DFT results

## wurtzite CdSe in P63mc
PET-OMAD-S (machine-learned potential) results
minimum optical phonon frequency ω$_{min}$ at the Γ point (imaginary modes negative): 31.77 cm⁻¹
average linear CTE at 300 K: 4.116 10⁻⁶/K
in-plane (⊥ c) coefficient of linear thermal expansion at 300 K: 3.128 10⁻⁶/K
c-axis coefficient of thermal expansion (CTE) at 300 K: 6.093 10⁻⁶/K
Grüneisen parameter at 300 K: 0.445
Cp (300 K): 48.24 J/(mol K)
experimental value: linear thermal expansion coefficient = 3.8 10⁻⁶/K (300 K), linear thermal expansion coefficient = 4.4 10⁻⁶/K (wurtzite, in the basal plane, 300 K), linear thermal expansion coefficient = 2.45 10⁻⁶/K (wurtzite, along c, 300 K), heat capacity = 48.8 J/(mol K) (wurtzite, 298 K)

## Li2O in Fm-3m
PBEsol results
minimum optical phonon frequency ω$_{min}$ at the Γ point (imaginary modes negative): 450.6 cm⁻¹
average linear CTE at 300 K: 19.27 10⁻⁶/K
Grüneisen parameter at 300 K: 1.362
Cp (300 K): 53.40 J/(mol K)
entropy (298.15 K): 36.42 J/(mol K)
experimental value: linear thermal expansion coefficient = 33.6 10⁻⁶/K (298 to 1273 K), heat capacity = 54.09 J/(mol K) (298.15 K, evaluated compilation), standard entropy = 37.57 J/(mol K) (298 K)

## Mo$_3$Ta in Cmmm
PET-OMAD-S (machine-learned potential) results
minimum optical phonon frequency ω$_{min}$ at the Γ point (imaginary modes negative): 96.40 cm⁻¹
average linear CTE at 300 K: 5.340 10⁻⁶/K
Grüneisen parameter at 300 K: 1.561
Cp (300 K): 94.36 J/(mol K)
entropy (298.15 K): 123.00 J/(mol K)

## defect chalcopyrite CdIn2Te4 in I-4
PET-OMAD-S (machine-learned potential) results
minimum optical phonon frequency ω$_{min}$ at the Γ point (imaginary modes negative): 45.65 cm⁻¹
average linear CTE at 300 K: 12.21 10⁻⁶/K
Grüneisen parameter at 300 K: 0.797
Cp (300 K): 171.78 J/(mol K)
entropy (298.15 K): 330.54 J/(mol K)

## alpha-MgH$_2$ in P4$_2$/mnm
PET-OMAD-S (machine-learned potential) results
minimum optical phonon frequency ω$_{min}$ at the Γ point (imaginary modes negative): 177.3 cm⁻¹
average linear CTE at 300 K: 6.846 10⁻⁶/K
in-plane (⊥ c) coefficient of linear thermal expansion at 300 K: 4.652 10⁻⁶/K
c-axis coefficient of thermal expansion (CTE) at 300 K: 11.23 10⁻⁶/K
Grüneisen parameter at 300 K: 0.541
Cp (300 K): 36.00 J/(mol K)
experimental value: heat capacity = 35.4 J/(mol K) (298.15 K, evaluated compilation)

## tetragonal BaO2 in I4/mmm
PBEsol results
minimum optical phonon frequency ω$_{min}$ at the Γ point (imaginary modes negative): 162.8 cm⁻¹
average linear CTE at 300 K: 26.82 10⁻⁶/K
in-plane (⊥ c) coefficient of linear thermal expansion at 300 K: 36.67 10⁻⁶/K
Grüneisen parameter at 300 K: 2.867
Cp (300 K): 69.30 J/(mol K)
entropy (298.15 K): 91.50 J/(mol K)
experimental value: heat capacity = 66.9 J/(mol K) (298 K), standard entropy = 22.62 cal/(mol K) (298 K)

## Al$_2$GaInP$_4$ in P$\bar{4}$2m
PBEsol results
minimum optical phonon frequency ω$_{min}$ at the Γ point (imaginary modes negative): 75.76 cm⁻¹
average linear CTE at 300 K: 3.441 10⁻⁶/K
Grüneisen parameter at 300 K: 0.502
Cp (300 K): 172.00 J/(mol K)
entropy (298.15 K): 203.76 J/(mol K)

## AlGaN2 in I-42d
PET-OMAD-S (machine-learned potential) results
minimum optical phonon frequency ω$_{min}$ at the Γ point (imaginary modes negative): 206.8 cm⁻¹
average linear CTE at 300 K: 3.529 10⁻⁶/K
Grüneisen parameter at 300 K: 0.784
Cp (300 K): 66.88 J/(mol K)
entropy (298.15 K): 55.24 J/(mol K)

## NiCu3 in Pm-3m
PBEsol results
minimum optical phonon frequency ω$_{min}$ at the Γ point (imaginary modes negative): 188.5 cm⁻¹
average linear CTE at 300 K: 12.51 10⁻⁶/K
Grüneisen parameter at 300 K: 1.983
Cp (300 K): 96.28 J/(mol K)
entropy (298.15 K): 118.08 J/(mol K)

## TiHf$_2$C$_2$N in P$\bar{3}$m1
PBEsol results
minimum optical phonon frequency ω$_{min}$ at the Γ point (imaginary modes negative): 107.4 cm⁻¹
average linear CTE at 300 K: 5.632 10⁻⁶/K
in-plane (⊥ c) coefficient of linear thermal expansion at 300 K: 5.728 10⁻⁶/K
c-axis coefficient of thermal expansion (CTE) at 300 K: 5.441 10⁻⁶/K
Grüneisen parameter at 300 K: 1.622
Cp (300 K): 112.38 J/(mol K)

## Ga$_3$InSb$_4$ in P$\bar{4}$m2
PET-OMAD-S (machine-learned potential) results
minimum optical phonon frequency ω$_{min}$ at the Γ point (imaginary modes negative): 39.15 cm⁻¹
average linear CTE at 300 K: 6.350 10⁻⁶/K
Grüneisen parameter at 300 K: 0.658
Cp (300 K): 192.24 J/(mol K)
entropy (298.15 K): 325.92 J/(mol K)

## NbAs in I4$_1$md, under 10 GPa
PET-OMAD-S (machine-learned potential) results
minimum optical phonon frequency ω$_{min}$ at the Γ point (imaginary modes negative): 150.8 cm⁻¹
average linear CTE at 300 K: 6.674 10⁻⁶/K
Grüneisen parameter at 300 K: 1.724
Cp (300 K): 45.72 J/(mol K)
entropy (298.15 K): 52.92 J/(mol K)
experimental value: NbAs (Weyl semimetal phase, I41md) at ambient pressure: heat capacity = 46.08 J/(mol K) (single crystal, 300 K, thermal relaxation calorimetry)

## half-Heusler NiTiSi
PBEsol results
minimum optical phonon frequency ω$_{min}$ at the Γ point (imaginary modes negative): 305.5 cm⁻¹
average linear CTE at 300 K: 7.105 10⁻⁶/K
Grüneisen parameter at 300 K: 1.427
Cp (300 K): 65.13 J/(mol K)
entropy (298.15 K): 63.87 J/(mol K)

## pyrite-type PtAs$_2$
PBEsol results
minimum optical phonon frequency ω$_{min}$ at the Γ point (imaginary modes negative): 101.0 cm⁻¹
average linear CTE at 300 K: 6.636 10⁻⁶/K
Grüneisen parameter at 300 K: 1.453
Cp (300 K): 69.87 J/(mol K)
entropy (298.15 K): 89.07 J/(mol K)

## Tl$_3$Ca in Pm$\bar{3}$m
PET-OMAD-S (machine-learned potential) results
minimum optical phonon frequency ω$_{min}$ at the Γ point (imaginary modes negative): 51.98 cm⁻¹
average linear CTE at 300 K: 30.28 10⁻⁶/K
Grüneisen parameter at 300 K: 2.226
Cp (300 K): 104.40 J/(mol K)
entropy (298.15 K): 218.36 J/(mol K)

## hafnon (HfSiO$_4$), under 12 GPa
PBEsol results
minimum optical phonon frequency ω$_{min}$ at the Γ point (imaginary modes negative): 80.21 cm⁻¹
average linear CTE at 300 K: 1.337 10⁻⁶/K
Grüneisen parameter at 300 K: 0.430
Cp (300 K): 98.52 J/(mol K)
entropy (298.15 K): 88.80 J/(mol K)
experimental value: HfSiO4 (I41/amd) at ambient pressure: linear thermal expansion coefficient = 3.6 10⁻⁶/K (298 to 1573 K, XRD)

## cristobalite-like GeSe$_2$ in I$\bar{4}$2d
PBEsol results
minimum optical phonon frequency ω$_{min}$ at the Γ point (imaginary modes negative): 47.10 cm⁻¹
average linear CTE at 300 K: 12.24 10⁻⁶/K
Grüneisen parameter at 300 K: 0.398
Cp (300 K): 70.83 J/(mol K)
entropy (298.15 K): 118.29 J/(mol K)
experimental value: GeSe2 (amorphous): linear thermal expansion coefficient = 15.7 10⁻⁶/K; GeSe2 (phase not stated): heat capacity = 17.007 cal/(mol K) (298 K), standard entropy = 112.55 J/(mol K) (298 K)

## cubic SnBaO$_3$, under 10 GPa
PBEsol results
minimum optical phonon frequency ω$_{min}$ at the Γ point (imaginary modes negative): 144.6 cm⁻¹
average linear CTE at 300 K: 6.505 10⁻⁶/K
Grüneisen parameter at 300 K: 1.539
Cp (300 K): 102.15 J/(mol K)
entropy (298.15 K): 116.60 J/(mol K)
experimental value: SnBaO3 (cubic, Pm-3m) at ambient pressure: linear thermal expansion coefficient = 9.3 10⁻⁶/K (ceramic, 273 to 593 K)

## ZrSiSe in P4/nmm
PBEsol results
minimum optical phonon frequency ω$_{min}$ at the Γ point (imaginary modes negative): 113.0 cm⁻¹
average linear CTE at 300 K: 8.971 10⁻⁶/K
Grüneisen parameter at 300 K: 1.462
Cp (300 K): 68.49 J/(mol K)
entropy (298.15 K): 79.20 J/(mol K)

## CoSbS in P213
PBEsol results
minimum optical phonon frequency ω$_{min}$ at the Γ point (imaginary modes negative): 113.1 cm⁻¹
average linear CTE at 300 K: 8.447 10⁻⁶/K
Grüneisen parameter at 300 K: 1.472
Cp (300 K): 67.71 J/(mol K)
entropy (298.15 K): 77.13 J/(mol K)

## Ga$_2$BP$_3$ in P3m1
PBEsol results
minimum optical phonon frequency ω$_{min}$ at the Γ point (imaginary modes negative): 73.22 cm⁻¹
average linear CTE at 300 K: 4.886 10⁻⁶/K
in-plane (⊥ c) coefficient of linear thermal expansion at 300 K: 5.741 10⁻⁶/K
c-axis coefficient of thermal expansion (CTE) at 300 K: 3.175 10⁻⁶/K
Grüneisen parameter at 300 K: 0.742
Cp (300 K): 122.16 J/(mol K)

## BiAgBa in P6$_3$/mmc
PET-OMAD-S (machine-learned potential) results
minimum optical phonon frequency ω$_{min}$ at the Γ point (imaginary modes negative): 28.27 cm⁻¹
average linear CTE at 300 K: 23.50 10⁻⁶/K
in-plane (⊥ c) coefficient of linear thermal expansion at 300 K: 12.22 10⁻⁶/K
c-axis coefficient of thermal expansion (CTE) at 300 K: 46.05 10⁻⁶/K
Grüneisen parameter at 300 K: 1.815
Cp (300 K): 76.71 J/(mol K)

## AlIn$_3$P$_4$ in P$\bar{4}$m2
PBEsol results
minimum optical phonon frequency ω$_{min}$ at the Γ point (imaginary modes negative): 57.81 cm⁻¹
average linear CTE at 300 K: 4.103 10⁻⁶/K
Grüneisen parameter at 300 K: 0.573
Cp (300 K): 177.68 J/(mol K)
entropy (298.15 K): 235.92 J/(mol K)

## antiperovskite CdCNi$_3$
PET-OMAD-S (machine-learned potential) results
minimum optical phonon frequency ω$_{min}$ at the Γ point (imaginary modes negative): 133.0 cm⁻¹
average linear CTE at 300 K: 10.40 10⁻⁶/K
Grüneisen parameter at 300 K: 1.910
Cp (300 K): 109.00 J/(mol K)
entropy (298.15 K): 140.60 J/(mol K)